DFT results

Formula; Space group; System; observed; Theory; Remark; Result
ZnTiTeO6; P-31c; holes; -; HSE06 + spin-orbit coupling; -; "absolute Seebeck coefficient S(T = 600 K) at doping level N = 1e+18 cm⁻³ 856 μV K⁻¹; absolute Seebeck coefficient S(T = 600 K) at doping level N = 1e+19 cm⁻³ 658 μV K⁻¹; absolute Seebeck coefficient S(T = 600 K) at doping level N = 1e+20 cm⁻³ 459 μV K⁻¹; absolute Seebeck coefficient S(T = 600 K) at doping level N = 1e+21 cm⁻³ 261 μV K⁻¹"
InP/Zn0.625Mg0.375Se on InP(110); -; -; -; HSE06 + spin-orbit coupling; this method failed a lab check: barrier for electrons; conduction-band offset (Zn0.625Mg0.375Se minus InP) 0.316 eV
IrGe; Pnma, #62; -; volume = 15.37 Å³/atom (diffraction); MACE-MPA-0 (machine-learned potential); -; V/N 15.9 Å³ per atom
LaAg2As2; I4/mmm, #139; -; -; r2SCAN meta-GGA; -; density of states at the Fermi level 0.43 per eV per atom